[measured] SmFe4P12 (Im-3, 34 atoms per cell): unit cell volume = 475.1 Å³
[measured] CaO (cubic, Fm-3m, Z = 4): unit cell volume = 111.3 Å³
[measured] Cu9Ga4 (cubic, P-43m, Z = 4): unit cell volume = 669.2 Å³
[measured] Rb2NaMoF6 (cubic elpasolite, Fm-3m, Z = 4): unit cell volume = 643.2 Å³